Benchmark for calcite-type FeCO3

Lattice constant a. Calculations give 4.621 Å with LDA, 4.704 Å with r²SCAN, 4.75 Å with BEEF-vdW, 4.691 Å with HSE, 4.674 Å with GGA-PBEsol, 4.676 Å with vdW-DF-cx, 4.763 Å with BLYP, 4.667 Å with r²SCAN0, 4.788 Å with vdW-DF2, 4.725 Å with rVV10, 4.702 Å with optB88-vdW, 4.689 Å with rev-vdW-DF2, 4.69 Å with PBE0 and 4.717 Å with GGA-PBE. Experiment gives 4.691 Å (calcite type) and 4.692 Å (diffraction).

C33. Calculations give 128 GPa with AM05, 149 GPa with r²SCAN+D4, 140 GPa with HSE, 141 GPa with PBE0, 141 GPa with LAK, 132 GPa with r²SCAN, 200 GPa with MS2, 119 GPa with BEEF-vdW, 136 GPa with revTPSS, 135 GPa with GGA-PBEsol, 136 GPa with B3LYP, 155 GPa with LDA, 151 GPa with HSEsol and 128 GPa with GGA-PBE. Measurements give 125 GPa (by Brillouin spectroscopy).

Volume. Calculations give 9.65 Å³/atom with r²SCAN, 9.7 Å³/atom with optB88-vdW, 9.394 Å³/atom with GGA-PBEsol, 9.82 Å³/atom with HSE, 9.5 Å³/atom with vdW-DF-cx, 9.47 Å³/atom with AM05, 9.53 Å³/atom with vdW-DF3-opt2, 9.81 Å³/atom with PBE0, 10.18 Å³/atom with SevenNet-l3i5 (machine-learned potential), 9.928 Å³/atom with GGA-PBE, 9.53 Å³/atom with r²SCAN+rVV10, 8.89 Å³/atom with LDA, 10.38 Å³/atom with vdW-DF2 and 10.07 Å³/atom with B3LYP. Experiment gives 9.75 Å³/atom (diffraction), 9.76 Å³/atom (diffraction), 9.75 Å³/atom (diffraction) and 9.77 Å³/atom (diffraction).

C13. Calculations give 69.4 GPa with B3LYP, 67.9 GPa with GGA-PBE, 85.9 GPa with HSEsol, 75.7 GPa with PBE0, 84.2 GPa with r²SCANh, 82.1 GPa with GGA-PBEsol, 87.7 GPa with r²SCAN+rVV10, 93.6 GPa with LDA, 85.3 GPa with r²SCAN0, 58.9 GPa with BEEF-vdW, 81.5 GPa with r²SCAN, 96.4 GPa with MS2, 74.7 GPa with HSE and 80.6 GPa with LAK. In the lab it is 75 GPa (by Brillouin spectroscopy).

Bulk modulus. Calculations give 107 GPa with GGA-PBE, 103 GPa with PBE, under hydrostatic pressure, 158 GPa with MS2, Reuss's bound, as under hydrostatic pressure, 124 GPa with r²SCAN, 122 GPa with GGA-PBEsol, 91.8 GPa with BLYP, under hydrostatic pressure, 75.9 GPa with RPBE, under hydrostatic pressure, 138 GPa with LDA, 96.4 GPa with vdW-DF2, under hydrostatic pressure, 114 GPa with revTPSS, Reuss's bound, as under hydrostatic pressure, 119 GPa with PBE0, 112 GPa with optB88-vdW, under hydrostatic pressure, 80.9 GPa with revPBE, under hydrostatic pressure and 125 GPa with HSEsol, Reuss's bound, as under hydrostatic pressure. In the lab it is 117 GPa (calcite structure, powder, 300 K, high-pressure XRD), 123.7 GPa (siderite) and 120 GPa (siderite, 298 K).

Lattice constant c. Calculations give 15.13 Å with rev-vdW-DF2, 15.06 Å with vdW-DF3-opt2, 14.42 Å with LDA, 14.89 Å with GGA-PBEsol, 15.68 Å with BEEF-vdW, 15.46 Å with HSE, 15.23 Å with revTPSS, 15 Å with r²SCAN, 15.45 Å with PBE0, 15.47 Å with GGA-PBE, 15.28 Å with r²SCANh, 15.12 Å with optB86b-vdW, 15.05 Å with vdW-DF-cx and 15.14 Å with r²SCAN+rVV10. Measurements give 15.372 Å (calcite structure, hexagonal setting, powder X-ray diffraction), 15.373 Å (siderite), 15.379 Å (calcite type) and 15.375 Å (siderite).

C11. Calculations give 215 GPa with HSE, 266 GPa with LDA, 221 GPa with revTPSS, 227 GPa with r²SCAN, 233 GPa with r²SCAN+D4, 239 GPa with GGA-PBEsol, 220 GPa with LAK, 219 GPa with AM05, 242 GPa with HSEsol, 400 GPa with MS2, 217 GPa with PBE0, 199 GPa with B3LYP, 205 GPa with GGA-PBE and 177 GPa with BEEF-vdW. Experiment gives 229 GPa (by Brillouin spectroscopy).

Static dielectric constant. Calculations give 11.9 with BLYP, 7.89 with r²SCAN, with HSE06's ε∞, 7.59 with HSEsol, 7.82 with r²SCAN+D4, with HSE06's ε∞, 7.87 with HSE, 11.7 with RPBE, 7.83 with PBE0, 11.6 with revPBE, 8.85 with PBE+U, 7.76 with r²SCAN+rVV10, with HSE06's ε∞, 8.22 with B3LYP, 13.2 with GGA-PBE and 7.54 with r²SCAN+U, with HSE06's ε∞. Experiment gives 6.78 (siderite, natural mineral) and 7 (siderite, mineral, radio to microwave frequency).

C66. Calculations give 52.6 GPa with LAK, 52.8 GPa with GGA-PBE, 40.3 GPa with BEEF-vdW, 71.6 GPa with LDA, 50.3 GPa with PBE0, 56.5 GPa with r²SCAN0, 65 GPa with GGA-PBEsol, 55.1 GPa with r²SCANh, 153 GPa with MS2, 53.1 GPa with r²SCAN, 49.5 GPa with HSE, 43 GPa with B3LYP, 53.3 GPa with AM05 and 56.3 GPa with r²SCAN+rVV10. In the lab it is 59 GPa (give or take 3, by Brillouin spectroscopy).

Shear modulus. Calculations give 55.7 GPa with LDA, 48.8 GPa with GGA-PBEsol, 114 GPa with MS2, 43.8 GPa with PBE0, 41.6 GPa with GGA-PBE, 49.6 GPa with HSEsol, 47.7 GPa with r²SCAN+D4, 48.5 GPa with r²SCAN+rVV10, 45.7 GPa with r²SCAN, 36 GPa with BEEF-vdW, 43.3 GPa with HSE, 39.3 GPa with B3LYP, 47.4 GPa with r²SCANh and 48.6 GPa with r²SCAN0. Measurements give 51 GPa (siderite, isotropic polycrystal average).